Calculated properties

AgMo3Te3 in #176 | r²SCAN+rVV10 | formation energy from the elements: -0.15 eV atom⁻¹
Rb2GeS3 in #12 | HSE06 hybrid DFT | calculated min. direct gap: 3.48 eV
calcite-type LuBO3 | r2SCAN meta-GGA | mass per unit volume: 6.89 g cm⁻³ | energy relative to the most stable decomposition products: 13 meV per atom | cohesive energy of the solid: 7.13 eV atom⁻¹; vs lab value: LuBO3 (phase not stated): density = 6.9 g/cm³
KFe(OH)F3 in #62 | r2SCAN meta-GGA | net magnetization: 0.00 Bohr magnetons per atom
ZnAl2Se4 in #227 | revPBE | atomic volume: 22.3 Å³ per atom; vs lab value: ZnAl2Se4 (I-4): volume = 23.58 Å³/atom (diffraction)
NiBr2 in R-3m, +2.4% biaxial strain in the (0001) plane, other dimensions held | PBE+D3(BJ) | min. optical phonon freq. at Γ (imag. as negative): 100.4 1/cm
Lu2O2S in #164 | the Bethe-Salpeter equation (on r²SCAN's bands) | BSE binding energy of the lowest singlet exciton: 0.228 eV | energy of the first non-dark singlet exciton relative to the lowest singlet: 117 meV
TiCd in #129, biaxial ε_∥ = +2%, (001) plane | r2SCAN meta-GGA (remark: doubtful) | strain energy E_s: 7.068 meV per atom
rock salt TmS | DFT (PBE) | mass per unit volume: 8.34 g cm⁻³ | energy relative to the most stable decomposition products: -150 meV per atom | density of states at the Fermi level: 0.44 per eV per atom
GaAs, applied [110]–[001] shear of +0.75% | GW (G0W0@PBE) | calculated minimum direct band gap: 1.185 eV; vs lab value: unstrained GaAs (sphalerite, F-43m): band gap = 1.43 eV (at Γ)
B2 VRu | r²SCAN+rVV10 | largest atomic magnetic moment: 0.90 Bohr magnetons | spontaneous magnetization: 0.34 T | modulus of the electron spin polarization P(E_F): 69 % | magnetic energy difference ΔE = E_other − E_FM (lowest-energy other order): 41 meV per magnetic atom
cubic BP | HSE06@PBE | calculated minimum direct band gap: 4.308 eV; vs lab value: BP (F-43m): smallest direct gap = 4.25 eV (film, photo- and electroreflectance)
Rb2FeF4 in #139 | r²SCAN+U | mass per unit volume: 4.13 g cm⁻³ | energy relative to the most stable decomposition products: -20 meV per atom
CeFeB4 in #65 | r2SCAN meta-GGA | largest atomic magnetic moment: 1.87 Bohr magnetons | spontaneous magnetization: 0.00 T | modulus of the electron spin polarization P(E_F): 0.0 % | magnetic energy difference ΔE = E_other − E_FM (lowest-energy other order): -6 meV per magnetic atom
BiSbP2O8 in #6 | DFT-LDA (remark: doubtful) | effective mass of electrons: 0.90 mₑ
CsCl-type GaRu | DFT (PBE) | D(E) averaged from about 0.2 eV below to about 0.2 eV above E_F: 0.944 states/eV per atom | ⟨v_F⟩: 4.593 10⁵ m/s
CaAl2Si2-type BaMg2As2 in #164 | DFT (PBE) | calculated E_gap: 1.12 eV
LiBePS4 in #82 | PET-OMat-S (machine-learned potential) | min. optical phonon freq. at Γ (imag. as negative): 110.8 1/cm | isotropic average of the lattice thermal conductivity tensor at room temperature: 7.129 W/(m·K) | κ_L (⊥ c, 300 K): 7.043 W/(m·K) | lattice thermal conductivity parallel to c (300 K): 7.300 W/(m·K) | orientation-averaged phonon thermal conductivity at room temperature for isotopically pure material: 7.182 W/(m·K)
RePt in P4/mmm | r2SCAN meta-GGA | formation energy from the elements: 0.03 eV atom⁻¹
Ta3TiC4 in #221 | PET-OMAD-S (machine-learned potential) | formation energy from the elements: -0.80 eV atom⁻¹
NaMnFeO3 in P3m1 | r²SCAN+U | mass per unit volume: 4.62 g cm⁻³
CuScTe2 in #156 | r²SCAN+rVV10 | formation energy from the elements: -0.89 eV atom⁻¹
IrAs2 in #205 | isotropic Eliashberg theory in r²SCAN | isotropic Eliashberg T_c (r2SCAN): 20.4 K
Sr2Ni3Si3P6 in #155 | r2SCAN meta-GGA | formation energy from the elements: -0.51 eV atom⁻¹